SrLaTiO4 (I4mm, #107), double counting: following, kelvin: 600; PBEsol+DMFT at 600 K; magnetic-ion share of the DMFT DOS at the gap edge where that share is smaller (0 if gapless or if a wide band sets the gap) 0.0 %; electronic heat capacity coefficient by DMFT 24.5 mJ/(mol K²)
NaNi2O4 (C2/m, #12), double counting: following, kelvin: 600; PBEsol+DMFT at 600 K; magnetic-ion share of the DMFT DOS at the gap edge where that share is smaller (0 if gapless or if a wide band sets the gap) 0.0 %; electronic heat capacity coefficient by DMFT 41.3 mJ/(mol K²)
CaYTi2O6 (Imm2), double counting: following, kelvin: 600; PBEsol+DMFT at 600 K; magnetic-ion share of the DMFT DOS at the gap edge where that share is smaller (0 if gapless or if a wide band sets the gap) 0.0 %; electronic heat capacity coefficient by DMFT 17 mJ/(mol K²)
TlTcO3 (Fd-3m), double counting: following, kelvin: 600; PBEsol+DMFT at 600 K; magnetic-ion share of the DMFT DOS at the gap edge where that share is smaller (0 if gapless or if a wide band sets the gap) 0.0 %; electronic heat capacity coefficient by DMFT 32.0 mJ/(mol K²)
KTiSe2 (R-3m), double counting: fixed, kelvin: 600; PBEsol+DMFT at 600 K with a fixed double counting; magnetic-ion share of the DMFT DOS at the gap edge where that share is smaller (0 if gapless or if a wide band sets the gap) 0.0 %; electronic heat capacity coefficient by DMFT 18.8 mJ/(mol K²)
rutile CoO2, double counting: following, kelvin: 600; PBEsol+DMFT at 600 K; magnetic-ion share of the DMFT DOS at the gap edge where that share is smaller (0 if gapless or if a wide band sets the gap) 0.0 %; electronic heat capacity coefficient by DMFT 18.0 mJ/(mol K²)
ThCr2Si2-type KNi2Se2 (I4/mmm, #139), double counting: fixed, kelvin: 600; PBEsol+DMFT at 600 K with a fixed double counting; magnetic-ion share of the DMFT DOS at the gap edge where that share is smaller (0 if gapless or if a wide band sets the gap) 0.0 %; electronic heat capacity coefficient by DMFT 27.0 mJ/(mol K²) [experiment: KNi2Se2 (I4/mmm): Sommerfeld coefficient = 44 mJ/(mol K²) (with a mass enhanced only at low temperatures, from 2 to 10 K, by heat capacity, on a powder)]
NiCoO4 (P2/m, #10), double counting: following, kelvin: 600; PBEsol+DMFT at 600 K; magnetic-ion share of the DMFT DOS at the gap edge where that share is smaller (0 if gapless or if a wide band sets the gap) 0.0 %; electronic heat capacity coefficient by DMFT 43.2 mJ/(mol K²)
AcTiO3 (Pm-3m, #221), double counting: following, kelvin: 600; PBEsol+DMFT at 600 K; magnetic-ion share of the DMFT DOS at the gap edge where that share is smaller (0 if gapless or if a wide band sets the gap) 0.0 %; electronic heat capacity coefficient by DMFT 8.0 mJ/(mol K²)
NbVSe4 (P-6m2, #187), double counting: fixed, kelvin: 600; PBEsol+DMFT at 600 K with a fixed double counting; magnetic-ion share of the DMFT DOS at the gap edge where that share is smaller (0 if gapless or if a wide band sets the gap) 0.0 %; electronic heat capacity coefficient by DMFT 25.2 mJ/(mol K²)
Fe2AsS3 (Pm), double counting: fixed, kelvin: 600; PBEsol+DMFT at 600 K with a fixed double counting; magnetic-ion share of the DMFT DOS at the gap edge where that share is smaller (0 if gapless or if a wide band sets the gap) 0.0 %; electronic heat capacity coefficient by DMFT 18.6 mJ/(mol K²)
La3Ti2O7 (I4/mmm, #139), double counting: following, kelvin: 600; PBEsol+DMFT at 600 K; magnetic-ion share of the DMFT DOS at the gap edge where that share is smaller (0 if gapless or if a wide band sets the gap) 0.0 %; electronic heat capacity coefficient by DMFT 18 mJ/(mol K²)
ullmannite-type NiSbSe; PBEsol+DMFT at 600 K with a fixed double counting; magnetic-ion share of the DMFT DOS at the gap edge where that share is smaller (0 if gapless or if a wide band sets the gap) 0.0 %; electronic heat capacity coefficient by DMFT 4.2 mJ/(mol K²)
CaYRu2O6 (Imm2), double counting: following, kelvin: 600; PBEsol+DMFT at 600 K; magnetic-ion share of the DMFT DOS at the gap edge where that share is smaller (0 if gapless or if a wide band sets the gap) 0.0 %; electronic heat capacity coefficient by DMFT 67 mJ/(mol K²)
Ruddlesden-Popper Sr3Mo2O7 (I4/mmm), double counting: following, kelvin: 600; PBEsol+DMFT at 600 K; magnetic-ion share of the DMFT DOS at the gap edge where that share is smaller (0 if gapless or if a wide band sets the gap) 0.0 %; electronic heat capacity coefficient by DMFT 36 mJ/(mol K²)
BaCo4S4 (Cmmm, #65), double counting: fixed, kelvin: 600; PBEsol+DMFT at 600 K with a fixed double counting; magnetic-ion share of the DMFT DOS at the gap edge where that share is smaller (0 if gapless or if a wide band sets the gap) 0.0 %; electronic heat capacity coefficient by DMFT 151.2 mJ/(mol K²)
Ti3HgH3 (Pm-3n, #223), double counting: fixed, kelvin: 600; PBEsol+DMFT at 600 K with a fixed double counting; magnetic-ion share of the DMFT DOS at the gap edge where that share is smaller (0 if gapless or if a wide band sets the gap) 0.0 %; electronic heat capacity coefficient by DMFT 26.6 mJ/(mol K²)
PbTcO4 (I4_1/a, #88), double counting: following, kelvin: 600; PBEsol+DMFT at 600 K; magnetic-ion share of the DMFT DOS at the gap edge where that share is smaller (0 if gapless or if a wide band sets the gap) 0.0 %; electronic heat capacity coefficient by DMFT 17.4 mJ/(mol K²)
VSeS (P21/m), double counting: fixed, kelvin: 600; PBEsol+DMFT at 600 K with a fixed double counting; magnetic-ion share of the DMFT DOS at the gap edge where that share is smaller (0 if gapless or if a wide band sets the gap) 0.0 %; electronic heat capacity coefficient by DMFT 17.4 mJ/(mol K²)
NaRuO2 (Fd-3m), double counting: following, kelvin: 600; PBEsol+DMFT at 600 K; magnetic-ion share of the DMFT DOS at the gap edge where that share is smaller (0 if gapless or if a wide band sets the gap) 0.0 %; electronic heat capacity coefficient by DMFT 84.0 mJ/(mol K²)
NiSe (P4/nmm), double counting: fixed, kelvin: 600; PBEsol+DMFT at 600 K with a fixed double counting; magnetic-ion share of the DMFT DOS at the gap edge where that share is smaller (0 if gapless or if a wide band sets the gap) 0.0 %; electronic heat capacity coefficient by DMFT 7.8 mJ/(mol K²)
cubic perovskite BaRuO3, double counting: following, kelvin: 600; PBEsol+DMFT at 600 K; magnetic-ion share of the DMFT DOS at the gap edge where that share is smaller (0 if gapless or if a wide band sets the gap) 0.0 %; electronic heat capacity coefficient by DMFT 37.0 mJ/(mol K²)
NaTi6H2Cl14 (P-3m1), double counting: following, kelvin: 600; PBEsol+DMFT at 600 K; magnetic-ion share of the DMFT DOS at the gap edge where that share is smaller (0 if gapless or if a wide band sets the gap) 0.0 %; electronic heat capacity coefficient by DMFT 168 mJ/(mol K²)
TiSBr (P3m1), double counting: following, kelvin: 600; PBEsol+DMFT at 600 K; magnetic-ion share of the DMFT DOS at the gap edge where that share is smaller (0 if gapless or if a wide band sets the gap) 0.0 %; electronic heat capacity coefficient by DMFT 27.3 mJ/(mol K²)